First-principles data

Pt₂Si₁.₅Sn₁.₅ (P6₃/mmc), random substitutional alloy by r²SCAN → volume 18.9 Å³ per atom
C3H5CuN4S (P21/c) by r2SCAN+rVV10 → volume 10.1 Å³ per atom [measured: volume = 10.54 Å³/atom (296 K, diffraction)]
Ru₆Cu₂IrCo₆ (Cm), +0.8% strain applied along the [001] axis by GGA-PBEsol (remark: not the ground state) → volume 12.1 Å³ per atom
C₈H₁₁ClCuN₂O₃S (P-1) by r2SCAN+rVV10 → volume 9.5 Å³ per atom
LiVTe₂ (P6₃/mmc) by SevenNet-l3i5 (machine-learned potential) → volume 23.3 Å³ per atom
Bi₂AsS₂ (C2/m) by TM → volume 25.1 Å³ per atom
BaSc2O(BO3)2 (R32) by r²SCAN → volume 17.7 Å³ per atom
AgCd(SO₄)₂ (C2/m) by r²SCAN → volume 13.3 Å³ per atom